Calculated properties

r2SCAN predicts that Co2 Ge2 N1 Sr2 [C2/m] has a magnetization M of 0.0 μB/atom.
r²SCAN+rVV10 gives Au1 Bi4 Rh1 [P4/mmm] a distance between the nearest rhodium and bismuth atoms of 2.90 Å and a distance between the nearest gold and bismuth atoms of 3.01 Å.
r2SCAN gives Ag2 F5 Rb1 [C2/c] a magnetization M of 0.0 μB/atom.
HSE06 with spin–orbit coupling gives a Ge/ZnSeTe (Te content 25%) heterostructure, pseudomorphic on Ge(110) a valence band offset ΔE$_{v}$ (positive if lower in ZnSe$_{0.75}$Te$_{0.25}$) of 1.090 eV, a calculated E$_{g}$(Ge) of 0.716 eV and a calculated E$_{g}$(ZnSe$_{0.75}$Te$_{0.25}$) of 1.953 eV.
r2SCAN gives Ca1 La1 Zn1 [I4mm] an elastic stiffness constant C$_{11}$ of 55.2 GPa, an elastic stiffness constant C$_{12}$ of 13.4 GPa, an elastic stiffness constant C$_{13}$ of 21.4 GPa, an elastic stiffness constant C$_{33}$ of 47.9 GPa, an elastic stiffness constant C$_{44}$ of 21.3 GPa and an elastic stiffness constant C$_{66}$ of 26.0 GPa.
r2SCAN gives Au6 Zn1 Zr1 [C2/m] an atomic volume of 18 Å³ per atom.
r2SCAN predicts that As4 Ga2 Mg1 Si1 [I$\bar{4}$2m] has an elastic stiffness constant C$_{11}$ of 108 GPa, an elastic stiffness constant C$_{12}$ of 48.6 GPa, an elastic stiffness constant C$_{13}$ of 51.8 GPa, an elastic stiffness constant C$_{33}$ of 98.3 GPa, an elastic stiffness constant C$_{44}$ of 51.9 GPa and an elastic stiffness constant C$_{66}$ of 48.4 GPa.
r²SCAN+rVV10 predicts that R$\bar{3}$m Bi(0001) on Fm$\bar{3}$m LaN(100) (remark: this method failed a lab check: work of separation) has a work of separation (WoS) of 0.548 J/m².
r2SCAN predicts that Sr3Ga2Ge2 [C2/m] has an average interband dielectric loss factor ε″ over the 800–2500 nm band of 13.
LDA gives Ag2 As2 Ba1 [I4/mmm] (pressurized to 1 GPa) an electronic DOS in a window of about ±0.2 eV centered on the Fermi energy of 0.390 states/eV per atom.
r²SCAN with HSE06 band edges gives an YC$_{2}$/3C-SiC(110) Schottky junction (remark: this method failed its lab check) a barrier height Φ$_{Bn}$ of 0.94 eV and a barrier height Φ$_{Bp}$ of 1.29 eV.
HSE06 predicts that beta-Sr2SiO4 [P21/c] has a calculated E$_{g}$ (direct) of 6.37 eV and a bandgap calculated with spin–orbit coupling (SOC) of 6.34 eV.
r2SCAN predicts that Co1 Mn5 [Cmmm] has a formation energy per atom of -0.1 eV per atom.
r²SCAN with spin–orbit coupling gives Br5 In1 Tl2 [I4mm] a spin splitting of the valence band of 69 meV and a CB spin splitting of 0.00 meV.
HSE06 predicts that Ni1 Te2 Zr1 [Cmce] has a calculated bandgap of 0.0 eV.
PBEsol gives Co4Al3Ge [P4/mmm] (-3% biaxial strain in the (001) plane) a calculated bandgap of 0.0 eV.
r²SCAN+rVV10 gives C2/m Y2Si2O7(110) on Fd-3m Ge(111) a work of separation (WoS) of 0.822 J/m², a shortest distance across the interface of 1.93 Å and an interface dipole Δ of -1.04 eV.
r2SCAN predicts that Cd1 O6 P2 Rb2 [R$\bar{3}$m] has an electron effective mass m* of 0.49 m_0.
r2SCAN predicts that MgV2O6 [C2/c] (remark: without LO-TO splitting) has a top zone-centre optical mode of 994 cm⁻¹. As measured, MgV2O6 (C2/m) has a highest zone-centre phonon of 925 cm⁻¹ (powder, Raman).
HSE06 gives C6H14Cl3N2NaO8 [P-1] a calculated bandgap of 4.4 eV.
r2SCAN predicts that Ge4 In1 La2 Rh3 [P$\bar{4}$m2] has an average interband dielectric loss factor ε″ over the 800–2500 nm band of 30.
r2SCAN predicts that Ti6MnGe2 [P-62m] has a R at λ = 450 nm of 47 %, a R at λ = 550 nm of 48 %, a R at λ = 633 nm of 54 % and a R at λ = 650 nm of 54 %.
r²SCAN with spin–orbit coupling predicts that hole transport in Lu2 O3 [R$\bar{3}$c] has a Seebeck coefficient S at T = 600 K and doping concentration 1e+18 cm⁻³ of 792 μV K⁻¹, a Seebeck coefficient S at T = 600 K and doping concentration 1e+19 cm⁻³ of 594 μV K⁻¹, a Seebeck coefficient S at T = 600 K and doping concentration 1e+20 cm⁻³ of 398 μV K⁻¹ and a Seebeck coefficient S at T = 600 K and doping concentration 1e+21 cm⁻³ of 212 μV K⁻¹.
TASK gives chalcopyrite CuGaTe$_{2}$ a reciprocal of the direction-averaged inverse hole effective mass of 0.229 m_0. When CuGaTe2 (I-42d) is measured, the hole mass is 0.65 m_e (powder, doped, 300 K, density-of-states mass from measured Seebeck and Hall data).
r2SCAN gives Ba3Tm4O9 [R3] (remark: 4f moments left out) a magnetization M of 0.0 μB/atom.
DD-r²SCANH with spin-orbit coupling predicts that Cs2ZnSnTe4 [I-42m] has a minimum direct energy gap less the fundamental gap with the dielectric-dependent hybrid DD-r²SCANH of 0.80 eV.
r²SCAN+rVV10 predicts that TiPdAs [P-62m] has a highest magnetic moment on any atom of 0.77 μ_B, a magnetization of 0.00 T, an absolute value of the spin polarization at E$_{F}$ of 0.00 % and an energetic preference for ferromagnetism over the lowest-lying alternative ordering of -30.6 meV per magnetic atom.
r²SCAN+U gives Co2 Ir1 O4 [Imma] a magnetization M of 0.0 μB/atom.
r²SCAN+rVV10 gives Ni1 S3 Sn1 Zr1 [Cmcm] an atomic volume of 19 Å³ per atom.
r²SCAN+rVV10 gives La1 Sc1 Se3 [Pnma] an elastic stiffness constant C$_{44}$ of 46.4 GPa, an elastic stiffness constant C$_{55}$ of 35.1 GPa and an elastic stiffness constant C$_{66}$ of 53.7 GPa.
r²SCAN+D4 predicts that LiB2C2 [R-3m] has a shear modulus G of 50 GPa and a Young's modulus of 130 GPa.
HSE06 gives CsMoO2F3 [Imma] a formation energy per atom of -2.6 eV per atom.